Computed values

orthorhombic HfPdSi (hafnium palladium silicide) (space group Pnma) by PBEsol → lowest zone-center optical phonon frequency (negative if imaginary) 104.5 1/cm, isotropically averaged linear thermal expansion coefficient (TEC) at 300 K 7.912 ×10⁻⁶ K⁻¹, average Grüneisen parameter at 300 K 1.848, Cp at 300 K 68.82 J/(mol K), entropy at 298.15 K 89.31 J/(mol K)
trigonal GaInP2 (gallium indium phosphide) (space group P3m1) by PET-OMAD-S (machine-learned potential) → lowest zone-center optical phonon frequency (negative if imaginary) 56.70 1/cm, isotropically averaged linear thermal expansion coefficient (TEC) at 300 K 4.391 ×10⁻⁶ K⁻¹, linear thermal expansivity normal to the c-axis at 300 K 5.663 ×10⁻⁶ K⁻¹, linear expansion coefficient α∥c at 300 K 1.847 ×10⁻⁶ K⁻¹, average Grüneisen parameter at 300 K 0.564, Cp at 300 K 89.64 J/(mol K)
antifluorite sodium selenide (Na2Se) (space group Fm-3m) by PBEsol → lowest zone-center optical phonon frequency (negative if imaginary) 158.5 1/cm, isotropically averaged linear thermal expansion coefficient (TEC) at 300 K 27.23 ×10⁻⁶ K⁻¹, average Grüneisen parameter at 300 K 1.346, Cp at 300 K 74.25 J/(mol K), entropy at 298.15 K 111.54 J/(mol K)
Co2ScSi2 (space group I4/mmm) by PBEsol → lowest zone-center optical phonon frequency (negative if imaginary) 196.8 1/cm, isotropically averaged linear thermal expansion coefficient (TEC) at 300 K 7.953 ×10⁻⁶ K⁻¹, average Grüneisen parameter at 300 K 1.517, Cp at 300 K 108.70 J/(mol K), entropy at 298.15 K 111.25 J/(mol K)
fluorite-type lutetium dihydride (LuH2) (space group Fm-3m) by PBEsol → lowest zone-center optical phonon frequency (negative if imaginary) 1001 1/cm, isotropically averaged linear thermal expansion coefficient (TEC) at 300 K 5.846 ×10⁻⁶ K⁻¹, average Grüneisen parameter at 300 K 0.991, Cp at 300 K 32.28 J/(mol K), entropy at 298.15 K 44.28 J/(mol K)
LiIrGa2 (space group Fm-3m), at 12 GPa by PBEsol → lowest zone-center optical phonon frequency (negative if imaginary) 183.1 1/cm, isotropically averaged linear thermal expansion coefficient (TEC) at 300 K 8.407 ×10⁻⁶ K⁻¹, average Grüneisen parameter at 300 K 1.687, Cp at 300 K 90.96 J/(mol K), entropy at 298.15 K 120.36 J/(mol K)
tetragonal InAlP2 (indium aluminum phosphide) (space group P-4m2) by PBEsol → lowest zone-center optical phonon frequency (negative if imaginary) 95.58 1/cm, isotropically averaged linear thermal expansion coefficient (TEC) at 300 K 3.547 ×10⁻⁶ K⁻¹, average Grüneisen parameter at 300 K 0.514, Cp at 300 K 86.84 J/(mol K), entropy at 298.15 K 107.08 J/(mol K)
tetragonal Ba2HfO4 (barium hafnium oxide) (space group I4/mmm) by PET-OMAD-S (machine-learned potential) → lowest zone-center optical phonon frequency (negative if imaginary) 90.00 1/cm, isotropically averaged linear thermal expansion coefficient (TEC) at 300 K 9.394 ×10⁻⁶ K⁻¹, average Grüneisen parameter at 300 K 1.462, Cp at 300 K 153.58 J/(mol K), entropy at 298.15 K 206.36 J/(mol K)
WC-type molybdenum phosphide (MoP), under 8 GPa by PET-OMAD-S (machine-learned potential) → lowest zone-center optical phonon frequency (negative if imaginary) 420.4 1/cm, isotropically averaged linear thermal expansion coefficient (TEC) at 300 K 5.544 ×10⁻⁶ K⁻¹, linear thermal expansivity normal to the c-axis at 300 K 7.173 ×10⁻⁶ K⁻¹, linear expansion coefficient α∥c at 300 K 2.286 ×10⁻⁶ K⁻¹, average Grüneisen parameter at 300 K 1.638, Cp at 300 K 41.78 J/(mol K)
TiNbC2 (space group P4/mmm) by PET-OMAD-S (machine-learned potential) → lowest zone-center optical phonon frequency (negative if imaginary) 248.6 1/cm, isotropically averaged linear thermal expansion coefficient (TEC) at 300 K 7.295 ×10⁻⁶ K⁻¹, linear thermal expansivity normal to the c-axis at 300 K 7.536 ×10⁻⁶ K⁻¹, linear expansion coefficient α∥c at 300 K 6.812 ×10⁻⁶ K⁻¹, average Grüneisen parameter at 300 K 1.968, Cp at 300 K 72.92 J/(mol K)
wurtzite ZnTe (space group P63mc) by PET-OMAD-S (machine-learned potential) → lowest zone-center optical phonon frequency (negative if imaginary) 41.48 1/cm, isotropically averaged linear thermal expansion coefficient (TEC) at 300 K 10.16 ×10⁻⁶ K⁻¹, linear thermal expansivity normal to the c-axis at 300 K 9.592 ×10⁻⁶ K⁻¹, linear expansion coefficient α∥c at 300 K 11.29 ×10⁻⁶ K⁻¹, average Grüneisen parameter at 300 K 1.025, Cp at 300 K 48.52 J/(mol K) [measured: ZnTe (F-43m): linear thermal expansion coefficient = 8.2 10⁻⁶/K (300 K); ZnTe (cubic, F-43m): linear thermal expansion coefficient = 8.19 10⁻⁶/K (283 K), heat capacity = 51 J/(mol K) (300 K); ZnTe (zincblende, F-43m): Grüneisen parameter = 0.07 (low-temperature limit, from thermal expansion)]
VFe2Al (space group Fm-3m) by PBEsol → lowest zone-center optical phonon frequency (negative if imaginary) 236.7 1/cm, isotropically averaged linear thermal expansion coefficient (TEC) at 300 K 7.433 ×10⁻⁶ K⁻¹, average Grüneisen parameter at 300 K 1.679, Cp at 300 K 86.92 J/(mol K), entropy at 298.15 K 82.72 J/(mol K)
trigonal palladium ditelluride (PdTe2) (space group P-3m1), under 2 GPa by PBEsol → lowest zone-center optical phonon frequency (negative if imaginary) 84.17 1/cm, isotropically averaged linear thermal expansion coefficient (TEC) at 300 K 10.91 ×10⁻⁶ K⁻¹, average Grüneisen parameter at 300 K 1.532, Cp at 300 K 74.49 J/(mol K), entropy at 298.15 K 122.19 J/(mol K) [measured: PdTe2 (Cd(OH)2 (C6) type, P-3m1) at ambient pressure: linear thermal expansion coefficient = 30 10⁻⁶/K (along c, 293 to 557 K, high-temperature X-ray diffraction); PdTe2 (P-3m1) at ambient pressure: heat capacity = 76.74 J/(mol K) (300.74 K), standard entropy = 30.25 cal/(mol K) (298 K)]
D022 niobium trialuminide (NbAl3) (space group I4/mmm) by PBEsol → lowest zone-center optical phonon frequency (negative if imaginary) 174.4 1/cm, isotropically averaged linear thermal expansion coefficient (TEC) at 300 K 8.718 ×10⁻⁶ K⁻¹, linear thermal expansivity normal to the c-axis at 300 K 8.162 ×10⁻⁶ K⁻¹, linear expansion coefficient α∥c at 300 K 9.830 ×10⁻⁶ K⁻¹, average Grüneisen parameter at 300 K 1.509, Cp at 300 K 88.48 J/(mol K)
trigonal Al4As3Sb (space group P3m1) by PET-OMAD-S (machine-learned potential) → lowest zone-center optical phonon frequency (negative if imaginary) 46.02 1/cm, isotropically averaged linear thermal expansion coefficient (TEC) at 300 K 3.742 ×10⁻⁶ K⁻¹, linear thermal expansivity normal to the c-axis at 300 K 1.779 ×10⁻⁶ K⁻¹, linear expansion coefficient α∥c at 300 K 7.670 ×10⁻⁶ K⁻¹, average Grüneisen parameter at 300 K 0.455, Cp at 300 K 179.28 J/(mol K)
rhombohedral CdZnS2 (cadmium zinc sulfide) (space group R3m) by PBEsol → lowest zone-center optical phonon frequency (negative if imaginary) 55.25 1/cm, isotropically averaged linear thermal expansion coefficient (TEC) at 300 K 5.912 ×10⁻⁶ K⁻¹, average Grüneisen parameter at 300 K 0.693, Cp at 300 K 91.80 J/(mol K), entropy at 298.15 K 131.40 J/(mol K)
trigonal Al3As2P (space group P3m1) by PET-OMAD-S (machine-learned potential) → lowest zone-center optical phonon frequency (negative if imaginary) 59.95 1/cm, isotropically averaged linear thermal expansion coefficient (TEC) at 300 K 3.571 ×10⁻⁶ K⁻¹, linear thermal expansivity normal to the c-axis at 300 K 4.163 ×10⁻⁶ K⁻¹, linear expansion coefficient α∥c at 300 K 2.387 ×10⁻⁶ K⁻¹, average Grüneisen parameter at 300 K 0.473, Cp at 300 K 130.50 J/(mol K)
trigonal MgZnTe2 (magnesium zinc telluride) (space group P3m1) by PBEsol → lowest zone-center optical phonon frequency (negative if imaginary) 35.07 1/cm, isotropically averaged linear thermal expansion coefficient (TEC) at 300 K 5.649 ×10⁻⁶ K⁻¹, linear thermal expansivity normal to the c-axis at 300 K 7.527 ×10⁻⁶ K⁻¹, linear expansion coefficient α∥c at 300 K 1.891 ×10⁻⁶ K⁻¹, average Grüneisen parameter at 300 K 0.551, Cp at 300 K 95.24 J/(mol K)
CaCu5-type YCu5 (space group P6/mmm) by PET-OMAD-S (machine-learned potential) → lowest zone-center optical phonon frequency (negative if imaginary) 39.71 1/cm, isotropically averaged linear thermal expansion coefficient (TEC) at 300 K 12.62 ×10⁻⁶ K⁻¹, average Grüneisen parameter at 300 K 1.548, Cp at 300 K 144.90 J/(mol K), entropy at 298.15 K 213.72 J/(mol K)
tetragonal Pt5AlP (platinum aluminum phosphide) (space group P4/mmm) by PBEsol → lowest zone-center optical phonon frequency (negative if imaginary) 69.14 1/cm, isotropically averaged linear thermal expansion coefficient (TEC) at 300 K 9.677 ×10⁻⁶ K⁻¹, average Grüneisen parameter at 300 K 2.731, Cp at 300 K 169.05 J/(mol K), entropy at 298.15 K 253.26 J/(mol K)
orthorhombic distrontium silicide (Sr2Si) (space group Pnma) by PBEsol → lowest zone-center optical phonon frequency (negative if imaginary) 61.77 1/cm, isotropically averaged linear thermal expansion coefficient (TEC) at 300 K 16.47 ×10⁻⁶ K⁻¹, average Grüneisen parameter at 300 K 1.197, Cp at 300 K 73.44 J/(mol K), entropy at 298.15 K 121.95 J/(mol K)
tetragonal InAl3P4 (indium aluminum phosphide) (space group I-42m) by PBEsol → lowest zone-center optical phonon frequency (negative if imaginary) 101.9 1/cm, isotropically averaged linear thermal expansion coefficient (TEC) at 300 K 2.884 ×10⁻⁶ K⁻¹, average Grüneisen parameter at 300 K 0.434, Cp at 300 K 169.36 J/(mol K), entropy at 298.15 K 192.96 J/(mol K)
FeB-type lanthanum monosilicide (LaSi) (space group Pnma) by PET-OMAD-S (machine-learned potential) → lowest zone-center optical phonon frequency (negative if imaginary) 81.51 1/cm, isotropically averaged linear thermal expansion coefficient (TEC) at 300 K 12.61 ×10⁻⁶ K⁻¹, average Grüneisen parameter at 300 K 1.574, Cp at 300 K 47.90 J/(mol K), entropy at 298.15 K 70.60 J/(mol K) [measured: linear thermal expansion coefficient = 8.3 10⁻⁶/K (293 to 793 K)]
magnesium metagermanate ilmenite (MgGeO3) by PET-OMAD-S (machine-learned potential) → lowest zone-center optical phonon frequency (negative if imaginary) 194.3 1/cm, isotropically averaged linear thermal expansion coefficient (TEC) at 300 K 7.323 ×10⁻⁶ K⁻¹, linear thermal expansivity normal to the c-axis at 300 K 7.522 ×10⁻⁶ K⁻¹, linear expansion coefficient α∥c at 300 K 6.926 ×10⁻⁶ K⁻¹, average Grüneisen parameter at 300 K 1.231, Cp at 300 K 90.75 J/(mol K) [measured: linear thermal expansion coefficient = 7.77 10⁻⁶/K (333 K, X-ray powder diffraction), linear thermal expansion coefficient = 6.84 10⁻⁶/K (in the basal plane, 315 K, X-ray powder diffraction)]